Simulation summary

Crystal, Space group, System, Theory, Remark, Result, experimental value
Hf, Im-3m, -, PBE, -, volumetric mass density 13.30 g/cm3; cohesive energy (E_coh) 6.23 eV/atom; total density of states (TDOS) at EF 1.85 per eV per atom, "density 12.61 g/cm³ (bcc, 2273 K); Hf (P63/mmc): cohesive energy 619 kJ/mol (0 K)"
hexagonal WC, P-6m2, +1.2% uniaxial strain along [0001], PBEsol, -, electrical resistivity at 300 K 11.4 uOhm cm, unstrained WC (P-6m2): resistivity 19.2 μΩ cm (printed as conductivity)
PbZnO2 (lead zinc oxide), P4mm, "nanosheet, 3 layers", rVV10, -, cleaving energy 0.61 J/m², -
fcc Ir, Fm-3m, -, PW91, -, DOS within ~0.2 eV of EF 0.970 states/eV per atom; mean magnitude of the group velocity on the Fermi surface 7.591 10⁵ m/s; ħω_p (directional average) 10.51 eV; orientation-averaged ρλ product 3.712 10⁻¹⁶ Ω m², "Ir (Fm-3m): product of resistivity and mean free path 3.8 10⁻¹⁶ Ω m² (film, 295 K, by Fuchs' model, Fuchs-Sondheimer fit of resistivity against thickness)"
Li2PbCl6 (lithium lead chloride), C2/m, -, r2SCAN+rVV10, -, ΔHf -1.46 eV/atom, -
α-cristobalite SiO2, P41212, -, "HSE06, on the structure from r2SCAN+rVV10", -, electronic contribution to the relative permittivity at the HSE06 level 2.24, electronic permittivity 2.2 (along c)
SrTiN2 (strontium titanium nitride), P4/nmm, -, r2SCAN, -, vertical energy spacing from the valence band edge to the next band below 0.00 eV; closest approach in energy of the next band to the lowest conduction band in the vicinity of the CBM 1.65 eV; minimum VB1–VB2 splitting over states near the VBM 0.00 eV; abs(Ec↑ − Ec↓) 0.00 eV; abs(Ev↑ − Ev↓) 0.00 eV, -
ordered Ga0.5Al0.5N, R3m, -, PBEsol, -, bulk modulus 195 GPa, -
CuNbO3 (copper niobium oxide), C2/m, -, HSE06, -, calculated band-gap energy 2.21 eV, band gap 2.0 eV (monoclinic)
CsBiF6 (cesium bismuth fluoride), R-3, -, DD-r2SCANH with spin-orbit coupling, -, DD-r²SCANH Eg(min. direct) − Eg(fundamental) 0.34 eV, -
intermetallic TiMo5Pt2, P-4m2, -, PBEsol, -, DOS within ~0.2 eV of EF 1.086 states/eV per atom; polycrystalline shear modulus in the Voigt-Reuss-Hill approximation 98.07 GPa; Hill-averaged Young's modulus 262.1 GPa; elastic tensor component C11 492.6 GPa; elastic tensor component C12 165.9 GPa; elastic tensor component C13 158.6 GPa, -
intermetallic Rh2CuAl, Pmm2, -, PBE, -, calculated band-gap energy 0.00 eV, -
Cs2Ni3S4 (cesium nickel sulfide), Fmmm, "temperature: 600, bands: hse06, doping: 21", "Boltzmann transport at a constant relaxation time (r2SCAN's bands fitted to HSE06's, with spin-orbit coupling)", -, "thermoelectric power for 10²¹ holes/cm³ at 600 K assuming a constant relaxation time 114 uV/K; hole conductivity effective mass at p = 10²¹ cm⁻³ and 600 K 1.47 m_e; Nv*K* (p = 10²¹ cm⁻³, T = 600 K) 1.7; power factor S²σ at optimal hole doping at 600 K for a relaxation time of 10 fs 28.6 μW/(cm K²); maximum p-type power factor along the best axis at 600 K (τ = 10 fs) 42.8 μW/(cm K²); peak σS² along the most favourable axis relative to σS² along the least favourable axis at equal p-type doping (600 K) 651.7", -
TiIrBr6, C2, "sheet, 1 layer", PBE+D3(BJ), -, cleaving energy 0.23 J/m², -
CaCo2B2 (calcium cobalt boride), Cccm, -, r2SCAN, -, volumetric mass density 4.93 g/cm3; decomposition energy ΔEd (compound minus competing phases) 34 meV per atom; cohesive energy (E_coh) 5.10 eV/atom; total density of states (TDOS) at EF 0.14 per eV per atom, -
Hf1 S3 Se1 V1, P3m1, -, rev-vdW-DF2, -, cell volume per atom 20.2 A^3/atom, -
intermetallic NaMgIn2, P4/mmm, -, PBEsol, -, electrical resistivity at 300 K 8.3 uOhm cm, -
LuGa, Cmcm, -, r2SCAN, the magnetic order is undecided, magnetization M 0.10 μB/atom, -
BaHgSe2 (barium mercury selenide), Pmc21, -, PBE, -, volumetric mass density 6.36 g/cm3; decomposition energy ΔEd (compound minus competing phases) -23 meV per atom; cohesive energy (E_coh) 3.00 eV/atom, -
Ge1 S3 Tl2, P-1, -, r2SCAN+rVV10, -, volumetric mass density 6.06 g/cm3; decomposition energy ΔEd (compound minus competing phases) -7 meV per atom; cohesive energy (E_coh) 3.50 eV/atom, "density 5.95 g/cm³ (triclinic, calculated from measured cell, X-ray)"
C1 N1 O3 Ta1, P21, -, r2SCAN, -, volumetric mass density 4.70 g/cm3; decomposition energy ΔEd (compound minus competing phases) 150 meV per atom; cohesive energy (E_coh) 6.61 eV/atom, -
Cu2ZrTeI4, I4/m, -, r2SCAN+rVV10, -, volumetric mass density 5.76 g/cm3; decomposition energy ΔEd (compound minus competing phases) 180 meV per atom; cohesive energy (E_coh) 3.33 eV/atom, -
double perovskite Sr2VMoO6, -, -, HSE06, -, magnetization M 0.00 μB/atom, -
Ca4Ti3O10, Pbca, -, r2SCAN, without LO-TO splitting, highest-frequency Γ mode without LO–TO splitting 807 cm⁻¹, -